DFT results

| formula | symmetry | system | theory | remark | volume [Å³ per atom] | measured |
|---|---|---|---|---|---|---|
| LaTaO4 | Cmc21 | - | PBEsol | - | 13.5 | volume 13.70 Å³/atom (diffraction) |
| Ge2VO6 | P42/mnm, #136 | - | r2SCAN+U | - | 9.5 | - |
| HgPtCl6 | C2/m, #12 | +3% strain applied along the [001] axis | MACE-MPA-0+D3(BJ) (machine-learned potential) | - | 25.4 | - |
| AmCm3(PO4)4 | Cm | - | r2SCAN | - | 13.0 | - |
| CoRhAl | F-43m, #216 | - | SOGGA | - | 15.0 | - |
| MgAgPdZn | F-43m | - | WC | - | 15.4 | - |
| PdNi2In | P4/mmm, #123 | - | HSE03 | doubtful: it relaxed to a cell whose proportions differ from the given one's by over 8% | 14.7 | - |
| C18H18O2 | P-1 | - | r2SCAN+rVV10 | - | 8.6 | volume 9.13 Å³/atom (173 K, diffraction) |
| MgZn2IrO6 | R3 | - | r2SCAN | - | 10.5 | - |
| WPt6Zn | P4/mmm, #123 | - | r2SCAN | - | 15.0 | - |
| Rb3U2PuO9 | P3m1, #156 | - | r2SCAN+U | - | 16.4 | - |
| BaZn6Ge2 | P4/mmm, #123 | - | r2SCAN | - | 18.6 | - |
| VPt2Al3 | P-3m1, #164 | - | r2SCAN | - | 15.3 | - |
| Sr3La2As4 | P21/m, #11 | - | r2SCAN | - | 31.1 | - |
| Mg3Pd2Ga4 | C2/m, #12 | - | r2SCAN | - | 16.9 | - |
| Mn2Fe3Pt3 | R3m, #160 | external pressure of 6 GPa | r2SCAN | - | 13.6 | - |